DFT results

M08-SO gives CaSnO3 (R-3) (+2.25% shear strain between [1-100] and [11-20]) a calculated direct band gap of 7.642 eV and a median ħω of optical transitions of 13.72 eV.
HSE06 + SOC gives electrons in the conduction band of zinc metatitanate (ZnTiO3) (No. 167) a Seebeck coefficient at 300 K and a carrier concentration of 1e+18 cm⁻³ of -711 μV/K, a Seebeck coefficient at 300 K and a carrier concentration of 1e+19 cm⁻³ of -513 μV/K, a Seebeck coefficient at 300 K and a carrier concentration of 1e+20 cm⁻³ of -317 μV/K and a Seebeck coefficient at 300 K and a carrier concentration of 1e+21 cm⁻³ of -135 μV/K.
r2SCAN + SOC predicts that electrons in the conduction band of Bi2O21S6 (No. 2) (remark: The electrons are so heavy that they may hop rather than move in bands, which the calculation assumes) has a (PF/τ)_max (300 K) of 3.4 ×10¹⁰ W/(m K² s), a (PF/τ)_max (600 K) of 2.8 ×10¹⁰ W/(m K² s) and a (PF/τ)_max (900 K) of 2.3 ×10¹⁰ W/(m K² s).
a dielectric-dependent hybrid + SOC predicts that the junction between KSb0.25Nb0.75O3 and SrHfO3 on PrScO3(001) has a valence-band offset (KSb0.25Nb0.75O3 minus SrHfO3) of 0.272 eV, a calculated bandgap of KSb0.25Nb0.75O3 of 3.094 eV and a calculated bandgap of SrHfO3 of 6.371 eV.
r2SCAN+rVV10 with HSE06 band edges gives Mg on In's site in CuMgInTe3 (Cm) (in the growth that favours it most) an energy of formation for net charge +1 with the electron chemical potential at the VBM of 1.50 eV, an energy of formation for net charge 0 with the electron chemical potential at the VBM of 0.54 eV and an energy of formation for net charge -1 with the electron chemical potential at the VBM of 0.77 eV.
r2SCAN gives IrNi4Pt3 (No. 12) an average Bader volume of Ni of 9.8 Å^3, an average Bader volume of Ir of 15.9 Å^3 and an average Bader volume of Pt of 16.3 Å^3.
HSE06 predicts that Cu5Ni2Pt(100) surface (No. 139) (5.4 Å film) has a calculated E_gap of 0.00 eV.
LDA predicts that double perovskite Ca2O6SbSc(010) surface (8.5 Å film) has a calculated direct band gap of 2.370 eV.
PBEsol predicts that BaNa2O2 (No. 164) (remark: without LO-TO splitting) has a highest phonon wavenumber at q = 0 (without LO–TO splitting) of 378 cm^-1.
r2SCAN + SOC predicts that Co2PdY3 (No. 123) has a spin magnetization μ₀M of 0.11 T.
r2SCAN+rVV10 shifted to the HSE06 gap gives AgLaSrTe3 (No. 63) a calculated blueshift of the absorption onset from the bandgap of 0.47 eV, a direct absorption onset at α = 10 μm⁻¹ of 2.86 eV, a direct absorption coefficient at 589 nm of 1.4 per μm and an ideal solar cell efficiency for a 0.5 μm thick absorber with direct absorption only of 15.9 %.
r2SCAN gives Fe3Mn3Si2 (No. 160) a Δa/a (%) per 1% ΔV/V of 0.32 and a relative change in cell parameter c (%) for a relative volume change of 1% of 0.36.
r2SCAN+rVV10 gives La5GeTe4 (I4/m) a mean atomic volume of 33.2 Å³/atom.
r2SCAN predicts that AsSeTb (No. 62) has a √⟨u²⟩ per Cartesian component for Tb at 0 K of 0.033 Å, a √⟨u²⟩ per Cartesian component for As at 0 K of 0.042 Å and a √⟨u²⟩ per Cartesian component for Se at 0 K of 0.039 Å.
r2SCAN+DMFT at 600 K with a fixed double counting, paramagnetic predicts that manganese disulphide (MnS2) (No. 227) (double counting: fixed, bands: r2scan, kelvin: 600) has an energy gap from paramagnetic DMFT of 0.0 eV and a DMFT instantaneous local magnetic moment of 3.11 μ_B. In the lab, MnS2 (Pa-3) shows a band gap of 2.0 eV (approximate value quoted from Zhou et al.).
r2SCAN+rVV10 predicts that In5Se6 (C2/m) has a shear modulus μ of 26.6 GPa, a Young's modulus of elasticity of 68.0 GPa, a Poisson's ratio ν of 0.28, a calculated density of 6.29 g cm⁻³, a bulk modulus B of 50.5 GPa and a universal elastic anisotropy index of 0.29.
r2SCAN gives Bi4MnS7 (No. 12) a net magnetization of 0.00 μ_B/atom.
r2SCAN predicts that the (210) surface of pyrite-type NiAs2 (Pa-3) (no spin) has a surface energy γ of 1.11 J/m2.
r2SCAN gives O2Sc5 (No. 15) a net magnetization of 0.00 μ_B/atom.
r2SCAN gives CsF3K2 (No. 164) a V_zz(Cs) of -10.3 ×10²¹ V/m², an electric field gradient asymmetry η at the cesium nucleus of 0.00, a magnitude of e²qQ/h at the Cs site of 0.852 MHz, a position of the highest-frequency peak in the cesium NQR spectrum of 0.183 MHz, a V_zz(K) of 1.12 ×10²¹ V/m² and an electric field gradient asymmetry η at the potassium nucleus of 0.00.
r2SCAN gives Ir6Al2B (Fm-3m) a V_zz(Al) of 0.00 ×10²¹ V/m² and a V_zz(B) of 0.00 ×10²¹ V/m².
r2SCAN+rVV10 predicts that Ge4Te5 (No. 164) has a shear modulus μ of 16 GPa and a Young's modulus of elasticity of 41 GPa.
r2SCAN gives Lu2O5Zn2 (No. 62) a mean atomic volume of 12.1 Å³/atom.
HSE06 predicts that C13H15ClN2O4 (P-1) has a calculated E_gap of 2.54 eV.